{"formula": "zinc tin antimonide(110) surface", "sg": "I4̄2d", "xc": "r2SCAN+rVV10", "surface ionization energy [eV]": 4.7}
{"formula": "Ba2AlSbSe5", "sg": "Cmc21", "case": "at 300 K", "xc": "r2SCAN+rVV10", "frequency below which phonons contribute 50% of κL in 100 nm grains [1/cm]": 42, "frequency below which phonons contribute 90% of κL in 100 nm grains [1/cm]": 199}
{"formula": "LiW₂O₄Br₅", "sg": "P1̄", "case": "temperature: 300", "xc": "Boltzmann equation in r2SCAN+rVV10", "mean phonon thermal conductivity κph at 300 K calculated using r2SCAN with van der Waals corrections [W/m-K]": 1.91, "average phonon broadening relative to mode frequency at 300 K from the BTE with the r2SCAN functional [%]": 7.10, "fraction of the phonon thermal conductivity carried by interband tunneling at 300 K (r2SCAN BTE) [%]": 18.00}
{"formula": "3R-tungsten(IV) sulfide", "xc": "r2SCAN+rVV10", "upper limit of the phonon spectrum [1/cm]": 443, "centroid of the phonon DOS [1/cm]": 285, "equivalent Debye temperature for the first phonon frequency moment [K]": 546, "widest gap in the phonon density of states [1/cm]": 110, "zero-point energy [meV per atom]": 53.0, "specific heat capacity at constant volume cV (T = 298 K) [J/g·K]": 0.254, "experimental value": "WS2 (2M (monoclinic, 1T' layers), C2/m): Debye temperature = 206.7 K (powder, calorimetric, heat capacity)"}
{"formula": "GaTeCl", "sg": "Pnnm", "xc": "r2SCAN+rVV10 shifted to the HSE06 gap", "threshold energy for direct absorption of 1 per micrometer [eV]": 3.18, "calculated absorption onset relative to the band gap [eV]": 0.15, "threshold energy for direct absorption of 10 per micrometer [eV]": 3.59, "589 nm absorption coefficient due to k-conserving transitions [per μm]": 0.00, "ideal solar conversion efficiency of a 0.5 micron thick PV cell without phonon-assisted absorption [%]": 2.8}
{"formula": "Fe3Ni2N", "sg": "P4132", "xc": "r2SCAN", "N_3d(EF) of Fe in states/(eV·Fe atom)": 0.77, "N_3d(EF) of Ni in states/(eV·Ni atom)": 1.13, "N_2p(EF) of N in states/(eV·N atom)": 0.086}
{"formula": "carbon monoxide", "sg": "Fm3̄m", "xc": "MACE-MPA-0 (machine-learned potential)", "remark": "doubtful: it includes the strain energy of another functional's geometry", "ΔHf [eV per atom]": 2.2}
{"formula": "Ti8Pt7Al15", "sg": "Imm2", "xc": "r2SCAN", "spin contribution to the total magnetic moment with SOC [μB per formula unit]": 0.92}
{"formula": "V₁₄MoRu", "sg": "P4/mmm", "xc": "r2SCAN", "shear modulus [GPa]": 46.3, "elastic modulus [GPa]": 129, "Poisson's ratio (μ)": 0.39, "D_calc [g/cm^3]": 7.06, "modulus of hydrostatic compression [GPa]": 192}
{"formula": "Rb₂Mg₁₇Te₁₈", "sg": "P4̄m2", "xc": "r2SCAN+rVV10, for its lowest face", "surface energy [J/m²]": 0.19, "surface ionisation potential (IP) of the facet [eV]": 2.10}
{"formula": "LaPt₂AlSi", "sg": "P4/nmm", "xc": "r2SCAN", "C11 [GPa]": 198, "C12 [GPa]": 97.3, "C13 [GPa]": 119, "C33 [GPa]": 200, "C44 [GPa]": 64.9, "C66 [GPa]": 12.6}
{"formula": "YNb₂Si₂", "sg": "I4/mmm", "xc": "r2SCAN", "ε2 at 0.5 eV excluding the intraband (Drude) term": 19, "ε2 at 0.75 eV excluding the intraband (Drude) term": 17, "ε2 at 1 eV excluding the intraband (Drude) term": 20, "ε2 at 1.25 eV excluding the intraband (Drude) term": 22, "ε2 at 1.5 eV excluding the intraband (Drude) term": 24, "ε2 at 2 eV excluding the intraband (Drude) term": 24}